a learned potential, Reuss's bound at 300 K, on a structure that the potential relaxed and DFT didn't run on Li4MoO5 [P-1] finished: KR (300 K, MLIP) = 72.4 GPa
DFT (r2SCAN) run on SrTi2O4 [Cmcm] finished: maximum atomic magnetic moment μ_max = 0.17 μ_B, μ0M = 0.00 T, energy by which FM order is favored over the best competing order = -14 meV per magnetic atom
PET-OMat-S (machine-learned potential) run on ZrWC2 [P-6m2] finished: stiffness matrix element C44 = 114.0 GPa, Poisson's ratio (Hill) = 0.282, speed of sound (longitudinal, polycrystalline) = 6.443 km/s, vt (polycrystal) = 3.550 km/s, θD^el = 522.1 K
r²SCAN+rVV10 run on BeHF [C2/m] finished: computed direct band gap = 6.42 eV
DFT (r2SCAN) run on Ta2Si (ditantalum silicide) [I4/mcm] finished: electronic DOS in a window of about ±0.2 eV centered on the Fermi energy = 0.505 states/eV per atom, orientationally averaged unscreened plasma frequency = 3.617 eV, Drude plasma frequency for light polarized in the basal plane = 3.328 eV, intraband plasma energy for polarisation parallel to the c axis = 4.136 eV, product of resistivity and electron mean free path, averaged over directions = 16.77 10⁻¹⁶ Ω m², basal-plane ρλ = 18.12 10⁻¹⁶ Ω m²
r²SCAN+rVV10 run on PbCO3 (lead(II) carbonate) [P21/m] finished: magnetization M = 0.00 μB per atom
GW (G0W0@PBE) run on KTaO3 [Pm-3m], at 2 GPa finished: computed energy gap = 3.31 eV [lab value: KTaO3 (perovskite, Pm-3m) at ambient pressure: band gap = 3.5 eV]
DFT (r2SCAN) run on NaAl(SO4)2 (anhydrous sodium alum) [P1], spin-paired calculation finished: theoretical density = 2.85 g/cm³, cohesive energy (E_coh) = 4.77 eV per atom [lab value: NaAl(SO4)2 (monoclinic, C2/m): density = 2.85 g/cm³]
DFT (r2SCAN) run on Ni7Rh4H4 [C2/m] finished: theoretical density = 9.77 g/cm³, decomposition energy ΔEd (compound minus competing phases) = 52 meV/atom, cohesive energy (E_coh) = 4.20 eV per atom, density of states at the Fermi level = 0.78 per eV per atom
DFT-PBEsol run on chalcopyrite copper indium ditelluride, external pressure of 6 GPa finished: bulk modulus K = 79 GPa [lab value: CuInTe2 (chalcopyrite, I-42d) at ambient pressure: bulk modulus = 45.4 GPa]
hybrid DFT (HSE06) run on ZnInPS [Pca21] finished: computed direct band gap = 2.23 eV, theoretical density = 4.42 g/cm³, decomposition energy ΔEd (compound minus competing phases) = 43 meV/atom
DFT (r2SCAN) run on Nb [Im-3m], -2% uniaxial strain along [110] finished: electronic DOS in a window of about ±0.2 eV centered on the Fermi energy = 1.445 states/eV per atom, mean carrier speed at the Fermi energy = 5.812 10⁵ m/s, orientationally averaged unscreened plasma frequency = 9.279 eV, product of resistivity and electron mean free path, averaged over directions = 3.941 10⁻¹⁶ Ω m², E(ε) − E(0) = 1.466 meV/atom, uniaxial tensile stress (negative in compression) = -1.000 GPa [lab value: unstrained Nb (Im-3m): plasma energy = 7.21 eV (from infrared Drude fit, optical), product of resistivity and mean free path = 3.72 10⁻¹⁶ Ω m² (the material constant of Mayadas et al.)]
DFT-PBEsol run on AlTi [P63/mmc] finished: volume = 16.3 Å³ per atom
a learned potential, on a structure that the potential relaxed and DFT didn't run on SrMg3SiN4 [Cm] finished: equilibrium volume V0 from ML force field relaxation only (no DFT relaxation) = 12.47 Å³ per atom, MLFF formation energy E_form of the MLFF-optimised structure without DFT re-optimisation = -1.047 eV per atom, energy relative to competing phases from a machine-learning potential, on a geometry optimized with the potential but not with DFT = 106 meV/atom [lab value: SrMg3SiN4 (I41/a): volume = 12.40 Å³/atom (293 K, diffraction)]
PET-OMat-S+D3(BJ) (machine-learned potential) run on Bi2Sb4Te9 [C2/m], two-dimensional structure, 1L finished: cleaving energy = 0.38 J/m²
r²SCAN+U run on K5Mo11O31 [P1] finished: formation energy per atom = -2.01 eV per atom
Boltzmann equation in PET-MAD, on a structure that the potential relaxed and DFT didn't run on AlRhO3 [R3c], temperature: 300, grain: 20 finished: coherence (tunnelling) conductivity normalised to total κL at 300 K (BTE, MLIP force constants) = 1 %, four-phonon scattering rate normalized to the total rate for heat-carrying phonons at 300 K (BTE with MLP force constants) = 3 %, phonon mean free path at which the normalized cumulative κL reaches 0.5 (BTE with an MLFF, T = 300 K) = 92.8 nm, average lattice thermal conductivity at 300 K for a grain size of 20 nm (BTE, machine-learning potential) = 8.5 W m-1 K-1
DFT-PBE run on ReO3 [P6/mmm] finished: maximum atomic magnetic moment μ_max = 0.13 μ_B, μ0M = 0.07 T, absolute value of the spin polarization at EF = 59 %, energy by which FM order is favored over the best competing order = 9 meV per magnetic atom
r²SCAN+rVV10 run on Li3NbSe4 [Pmn21] finished: theoretical density = 3.59 g/cm³, decomposition energy ΔEd (compound minus competing phases) = 59 meV/atom, cohesive energy (E_coh) = 3.94 eV per atom
DFT-PBEsol run on cubic ceric oxide, (001)-plane biaxial strain: +1% finished: computed energy gap = 1.90 eV [lab value: unstrained CeO2 (Fm-3m): band gap = 3.2 eV (approximate value)]
hybrid DFT (HSE06) run on Na2Ca3AuSb3 [Imm2] finished: computed energy gap = 1.71 eV
DFT-PBEsol run on KAlSi [F-43m] finished: volume = 24.7 Å³ per atom
HSE06@PBE run on Li2ZrN2 (lithium zirconium nitride) [P-3m1], (0001)-plane biaxial strain: -1.6% finished: computed energy gap = 2.84 eV
DFT (r2SCAN) run on UOsAl [Cmcm] finished: G-modulus = 61 GPa, elastic modulus = 161 GPa
hybrid DFT (HSE06) run on Ti2ON2 [C2/c] finished: magnetization M = 0.00 μB per atom
DFT (LDA) run on (010) Mg4Se3Te surface [Cm], 8.6-Å-thick slab finished: CBM depth below vacuum = 3.64 eV
DFT (LDA) run on Cs2KScCl6 [Fm-3m] finished: volume = 29.4 Å³ per atom
hybrid DFT (HSE06) run on Ag2SeO4 (silver(I) selenate) [Fddd] finished: computed energy gap = 2.39 eV
DFT (r2SCAN) run on Ca3(CN2)S2 [C2/m] finished: theoretical density = 2.48 g/cm³, decomposition energy ΔEd (compound minus competing phases) = 43 meV/atom, cohesive energy (E_coh) = 5.37 eV per atom
DFT-PBEsol run on AgAl [P-3m1] (remark: doubtful) finished: mean carrier speed at the Fermi energy = 7.033 10⁵ m/s
hybrid DFT (HSE06) run on Rb2(Cl3)(ClO4) [I-42m] (remark: without LO-TO splitting) finished: highest Γ-point phonon frequency = 1138 cm-1
hybrid DFT (HSE06) run on RuP4 (ruthenium tetraphosphide) [P41212] finished: computed direct band gap = 1.63 eV [lab value: RuP4 (r, CdP4 type, P21/c): band gap = 0.38 eV (powder, 300 to 500 K, thermal gap, twice the resistivity activation energy, resistivity vs temperature)]